DFT results

hexagonal CdTe by HSE => bulk modulus K at the HSE06 level 39 GPa, modulus of rigidity from HSE06 15 GPa, E (HSE06) 39 GPa, average sound velocity 1.81 km s⁻¹, G$_{min}$ 12.3 GPa [experiment: CdTe (F-43m): bulk modulus 43.7 GPa, shear modulus 14.2 GPa; CdTe (cubic, F-43m): Young's modulus 36.52 GPa]
Pd$_{2}$HgPb [Fm-3m, No. 225] by HSE => bulk modulus K at the HSE06 level 109 GPa, modulus of rigidity from HSE06 26 GPa, E (HSE06) 71 GPa
defect chalcopyrite ZnGa2Te4 [I-4] by HSE => bulk modulus K at the HSE06 level 32 GPa, modulus of rigidity from HSE06 21 GPa, E (HSE06) 52 GPa [experiment: ZnGa2Te4 (alloy, I-42m): bulk modulus 39.8 GPa (295 K, diamond-anvil X-ray diffraction to 12.1 GPa)]